We ran r2SCAN on Ni2MoGa (P4/mmm, tetragonal) and found that its energy above hull (E_hull) is 81 meV atom⁻¹, its cohesive energy is 4.61 eV per atom, its total density of states (TDOS) at EF is 0.80 per eV per atom, its γ_band is 7.56 mJ/(mol K²) and its calculated density is 9.50 g cm⁻³.
We ran r2SCAN on Zn3MnSe4 (P-43m, cubic) and found that its Cv (T = 50 K) is 69.6 J/(mol K), its Cv (T = 100 K) is 137.6 J/(mol K), its Cv (T = 200 K) is 180.0 J/(mol K), its Cv (T = 298 K) is 190.4 J/(mol K), its Cv (T = 600 K) is 196.8 J/(mol K) and its Cv (T = 1000 K) is 198.4 J/(mol K).
We ran r2SCAN on Ba3ZnNb2O9 (P-3m1, trigonal) and found that its phonon entropy Sph(50 K) is 27 J/(mol K), its phonon entropy Sph(100 K) is 102 J/(mol K), its phonon entropy Sph(200 K) is 246 J/(mol K), its phonon entropy Sph(298 K) is 360 J/(mol K), its phonon entropy Sph(600 K) is 594 J/(mol K) and its phonon entropy Sph(1000 K) is 778 J/(mol K).
We ran r2SCAN on olivine-type NaTmGeO4 and found that its Cv (T = 50 K) is 22.4 J/(mol K), its Cv (T = 100 K) is 61.6 J/(mol K), its Cv (T = 200 K) is 109.9 J/(mol K), its Cv (T = 298 K) is 134.4 J/(mol K), its Cv (T = 600 K) is 161.7 J/(mol K) and its Cv (T = 1000 K) is 169.4 J/(mol K).
We ran r2SCAN+rVV10, quasi-harmonic to first order, at constant pressure, with the electrons' part, if any on Cu2InAlTe4 (I-4, tetragonal) and found that its Cp(300 K) from r2SCAN is 192.0 J/(mol K).
We ran PBEsol+DMFT on ZnCuS2 (P-4m2) and found that its electronic heat capacity coefficient is 6.472 mJ/(mol K²).
We ran r2SCAN on YPdGe (Imm2, orthorhombic) and found that its energy above hull (E_hull) is 0.0 meV atom⁻¹, its cohesive energy is 5.08 eV per atom, its total density of states (TDOS) at EF is 0.36 per eV per atom, its γ_band is 2.58 mJ/(mol K²) and its calculated density is 7.63 g cm⁻³.
As measured, KTaO3 (Pm-3m) has a linear thermal expansion coefficient of 6.8 10⁻⁶/K (single crystal), a Grüneisen parameter of 1.4 (cubic perovskite, 298 K) and a heat capacity of 100 J/(mol K) (powder, 303.15 K, differential scanning calorimetry). We ran LDA on KTaO3 (Pm-3m) (started as Pm-3m) and found that its mean coefficient of linear thermal expansion at room temperature is 4.360 ppm/°C, its Grüneisen γ(300 K) is 1.071, its Cp (300 K) is 100.50 J/(mol K) and its absolute entropy at 298.15 K is 108.05 J/(mol K).
We ran r2SCAN+U on Ba2Cu2CoAmO7 (Pmm2, orthorhombic) and found that its energy above hull (E_hull) is 58 meV atom⁻¹, its total density of states (TDOS) at EF is 0.12 per eV per atom, its γ_band is 3.8 mJ/(mol K²), its calculated density is 7.65 g cm⁻³ and its heat of formation with spin-orbit effects included is -2.095 eV per atom.
We ran PBEsol+DMFT on WNiIrRh (I-4m2) and found that its electronic heat capacity coefficient is 9.812 mJ/(mol K²).
When InVO4 (Cmcm) is calculated with PBEsol, the lowest zone-centre optic mode frequency (negative when imaginary) is 101.9 cm^-1, the mean coefficient of linear thermal expansion at room temperature is 4.813 ppm/°C, the Grüneisen γ(300 K) is 0.479, the Cp (300 K) is 111.42 J/(mol K) and the absolute entropy at 298.15 K is 118.02 J/(mol K).
When K4Pa3USe8 (R-3m, rhombohedral) is calculated with r2SCAN+rVV10, the energy above hull (E_hull) is 19 meV atom⁻¹, the cohesive energy is 4.82 eV per atom, the total density of states (TDOS) at EF is 0.37 per eV per atom, the γ_band is 13.8 mJ/(mol K²), the calculated density is 6.13 g cm⁻³ and the heat of formation with spin-orbit effects included is -1.567 eV per atom.
When MgZrAu2Ga2 (P-6m2, hexagonal) is calculated with r2SCAN, the energy above hull (E_hull) is 8 meV atom⁻¹, the cohesive energy is 3.89 eV per atom, the total density of states (TDOS) at EF is 0.25 per eV per atom, the γ_band is 3.60 mJ/(mol K²), the calculated density is 9.89 g cm⁻³ and the heat of formation with spin-orbit effects included is -0.591 eV per atom.
We ran r2SCAN+rVV10 on K8TiAs4 (Fd-3m, cubic) and found that its phonon entropy Sph(50 K) is 77 J/(mol K), its phonon entropy Sph(100 K) is 217 J/(mol K), its phonon entropy Sph(200 K) is 412 J/(mol K), its phonon entropy Sph(298 K) is 536 J/(mol K), its phonon entropy Sph(600 K) is 759 J/(mol K) and its phonon entropy Sph(1000 K) is 923 J/(mol K).
When CsRbSnTeS2 (C2/m, monoclinic) is calculated with r2SCAN+rVV10, the Cv (T = 50 K) is 81.0 J/(mol K), the Cv (T = 100 K) is 114.0 J/(mol K), the Cv (T = 200 K) is 136.2 J/(mol K), the Cv (T = 298 K) is 142.8 J/(mol K), the Cv (T = 600 K) is 147.6 J/(mol K) and the Cv (T = 1000 K) is 148.8 J/(mol K).
We ran r2SCAN+rVV10 on Sr2ZnAs2 (Ibam, orthorhombic) and found that its Cv (T = 50 K) is 50.5 J/(mol K), its Cv (T = 100 K) is 94.0 J/(mol K), its Cv (T = 200 K) is 115.5 J/(mol K), its Cv (T = 298 K) is 120.5 J/(mol K), its Cv (T = 600 K) is 123.5 J/(mol K) and its Cv (T = 1000 K) is 124.5 J/(mol K).